{"compound": "MoP4O12", "space_group": "#2", "method": "DFT-HSE06", "calculated smallest direct gap [eV]": 2.18}
{"compound": "sodium chromium neptunium selenide Na3Cr2NpSe6", "space_group": "#12", "method": "DFT-r2SCAN", "calculated smallest direct gap [eV]": 0.59, "calculated band gap with SOC [eV]": 0.32}
{"compound": "Pr4O4(PO4)Cl", "space_group": "Pmn21", "method": "DFT-HSE06", "remark": "4f levels left out", "calculated smallest direct gap [eV]": 6.17}
{"compound": "sodium cadmium tin sulfide Na2CdSnS4", "space_group": "#82", "method": "DFT-HSE06", "calculated smallest direct gap [eV]": 3.01}
{"compound": "cryolite-type sodium hexahydroaluminate", "method": "GW (G0W0 from r2SCAN)", "calculated smallest direct gap [eV]": 5.75, "quasiparticle weight at the valence band maximum": 0.79, "renormalisation factor Z at the conduction-band minimum": 0.83}
{"compound": "Ag2Ga2TeSe3", "space_group": "#5", "method": "DFT-HSE06", "calculated smallest direct gap [eV]": 1.32, "calculated band gap with SOC [eV]": 1.22, "density ρ [g/cm3]": 5.64, "formation energy with respect to competing phases [meV atom⁻¹]": 9}
{"compound": "silver copper palladium bromide Ag2CuPdBr6", "space_group": "#1", "method": "DFT-HSE06", "calculated smallest direct gap [eV]": 1.44}
{"compound": "potassium gold arsenide KAu2As", "space_group": "#122", "method": "DFT-HSE06", "calculated smallest direct gap [eV]": 1.09}
{"compound": "Na2RaP2", "space_group": "I4/mmm", "method": "DFT-HSE06", "calculated smallest direct gap [eV]": 1.15, "calculated band gap with SOC [eV]": 0.90, "calculated direct gap E_g,dir with spin-orbit coupling included [eV]": 1.12}
{"compound": "half-Heusler DyNiSb", "method": "r2SCAN, corrected for spin-orbit coupling", "remark": "4f levels left out", "calculated smallest direct gap [eV]": 1.25}
{"compound": "K2MoAs2O9", "space_group": "#14", "method": "DFT-HSE06", "calculated smallest direct gap [eV]": 4.31, "calculated band gap with SOC [eV]": 4.31}
{"compound": "yttrium gallium fluoride YGaF6", "space_group": "#12", "method": "DFT-HSE06", "calculated smallest direct gap [eV]": 8.60, "calculated band gap with SOC [eV]": 8.52}
{"compound": "C20H11N3", "space_group": "P-1", "method": "DFT-HSE06", "calculated smallest direct gap [eV]": 2.03, "calculated band gap with SOC [eV]": 1.96}
{"compound": "fluorite ceric oxide", "measured": "smallest direct gap = 3.37 eV (fluorite, powder, diffuse reflectance)", "method": "DFT-r2SCAN", "calculated smallest direct gap [eV]": 2.30}
{"compound": "zinc telluride", "space_group": "#181", "measured": "ZnTe (cubic, F-43m): band gap = 2.28 eV (300 K, direct)", "method": "r2SCAN+rVV10", "calculated smallest direct gap [eV]": 1.06}
{"compound": "Cs2Te3", "space_group": "Immm", "method": "DFT-HSE06", "calculated smallest direct gap [eV]": 1.28, "calculated band gap with SOC [eV]": 1.18, "density ρ [g/cm3]": 4.87, "formation energy with respect to competing phases [meV atom⁻¹]": 26}
{"compound": "RbEuPO4", "space_group": "#62", "method": "DFT-HSE06", "calculated smallest direct gap [eV]": 3.58}
{"compound": "Na3VSi4O11·H2O", "space_group": "#2", "method": "DFT-HSE06", "calculated smallest direct gap [eV]": 3.40}
{"compound": "magnesium cadmium sulfide MgCdS2", "space_group": "#115", "method": "GW (G0W0 from r2SCAN)", "calculated smallest direct gap [eV]": 3.52, "quasiparticle weight at the valence band maximum": 0.78, "renormalisation factor Z at the conduction-band minimum": 0.82, "calculated band gap with SOC [eV]": 3.50, "calculated direct gap E_g,dir with spin-orbit coupling included [eV]": 3.50}
{"compound": "Tl2HgSiTe4", "space_group": "#121", "method": "DFT-HSE06", "calculated smallest direct gap [eV]": 1.04, "calculated band gap with SOC [eV]": 0.77, "calculated direct gap E_g,dir with spin-orbit coupling included [eV]": 0.82}
{"compound": "V2OF5", "space_group": "#1", "method": "r2SCAN+U", "calculated smallest direct gap [eV]": 1.22}
{"compound": "silver chromium oxide AgCrO4", "space_group": "#63", "method": "DFT-HSE06", "calculated smallest direct gap [eV]": 1.52}
{"compound": "antifluorite sodium monosulfide", "method": "GW (G0W0 from r2SCAN)", "calculated smallest direct gap [eV]": 4.73, "quasiparticle weight at the valence band maximum": 0.77, "renormalisation factor Z at the conduction-band minimum": 0.83}
{"compound": "BaCaPBr", "space_group": "#160", "method": "DFT-HSE06", "calculated smallest direct gap [eV]": 2.22, "calculated band gap with SOC [eV]": 2.05}
{"compound": "lithium gallium aluminum sulfide Li2GaAlS4", "space_group": "#82", "method": "DFT-HSE06", "calculated smallest direct gap [eV]": 4.59, "calculated band gap with SOC [eV]": 4.58, "density ρ [g/cm3]": 2.48, "formation energy with respect to competing phases [meV atom⁻¹]": 2}
{"compound": "tantalum cobalt aluminum antimonide Ta2Co2AlSb", "space_group": "#122", "method": "GW (G0W0 from r2SCAN)", "calculated smallest direct gap [eV]": 1.22, "quasiparticle weight at the valence band maximum": 0.74, "renormalisation factor Z at the conduction-band minimum": 0.76, "calculated band gap with SOC [eV]": 1.16, "calculated direct gap E_g,dir with spin-orbit coupling included [eV]": 1.16}
{"compound": "LiAlB2O5", "space_group": "#15", "method": "DFT-HSE06", "calculated smallest direct gap [eV]": 7.22, "calculated band gap with SOC [eV]": 7.20}
{"compound": "gold fluoride AuF4", "space_group": "#14", "method": "DFT-HSE06", "calculated smallest direct gap [eV]": 1.76}
{"compound": "barium aluminum phosphide BaAl2P2", "space_group": "#11", "method": "DFT-HSE06", "calculated smallest direct gap [eV]": 0.78, "calculated band gap with SOC [eV]": 0.55}
{"compound": "Cd4Be3Si3O12Te", "space_group": "#218", "method": "DFT-HSE06", "calculated smallest direct gap [eV]": 4.27, "calculated band gap with SOC [eV]": 4.11, "calculated direct gap E_g,dir with spin-orbit coupling included [eV]": 4.12}
{"compound": "magnesium zinc vanadium oxide MgZnV4O10", "space_group": "#38", "method": "DFT-HSE06", "calculated smallest direct gap [eV]": 3.61}
{"compound": "cesium yttrium iron chloride CsYFeCl6", "space_group": "#5", "method": "r2SCAN+U+rVV10", "calculated smallest direct gap [eV]": 3.20}